Calculated properties

- InAlP<sub>2</sub> (P3m1), -0.75% uniaxial strain along [0001]: DFT (PBEsol) volume per atom 22.7 Å^3/atom
- BaZn2P2 (P-3m1): rev-vdW-DF2 volume per atom 22.5 Å^3/atom [expt.: BaZn2P2 (I4/mmm): volume 21.37 Å³/atom (diffraction)]
- Pd<sub>6</sub>AgAl<sub>2</sub> (Fmmm): PBEsol+DMFT largest local d moment surviving at long times in the paramagnet 0.017 Bohr magnetons, maximum equal-time d-shell moment 0.654 Bohr magnetons, quasiparticle mass enhancement factor m*/m<sub>b</sub> 1.024
- Ca2Pd4Ga3Si (P-4m2): DFT (r2SCAN) imaginary part of the dielectric constant due to interband transitions at 0.5 eV 95, imaginary part of the dielectric constant due to interband transitions at 0.75 eV 55, imaginary part of the dielectric constant due to interband transitions at 1 eV 37, imaginary part of the dielectric constant due to interband transitions at 1.25 eV 32, imaginary part of the dielectric constant due to interband transitions at 1.5 eV 23, imaginary part of the dielectric constant due to interband transitions at 2 eV 13
- YAgSi (P-6m2): DFT (PBEsol) min. optical phonon freq. at Γ (imag. as negative) 117.2 1/cm
- BaNi<sub>2</sub>Sn<sub>2</sub> (P4/nmm): DFT (r2SCAN) wavelength of the reflectance dip 400 nm, reflectance R(λ<sub>dip</sub>) 31 %
- I4/mcm Hf<sub>2</sub>Si(001) on top of Pn-3m SiC<sub>2</sub>N<sub>4</sub>(100): r²SCAN+rVV10 with HSE06 band edges (remark: this method failed a lab check: a barrier's change between two metals on one substrate) Schottky barrier height for electrons 2.57 eV, Schottky barrier height for holes 3.00 eV
- amorphous Al<sub>50</sub>N<sub>50</sub>, vacancy on the N site (VN): hybrid DFT (HSE06) (remark: this method missed its lab check in oxides; a learned potential made the glass) spread (1σ) across sites of the vertical defect level above E<sub>v</sub> for charge +3 to +2 0.54 eV, spread (1σ) across sites of the vertical defect level above E<sub>v</sub> for charge +2 to +1 0.51 eV, spread (1σ) across sites of the vertical defect level above E<sub>v</sub> for charge 0 to +1 0.44 eV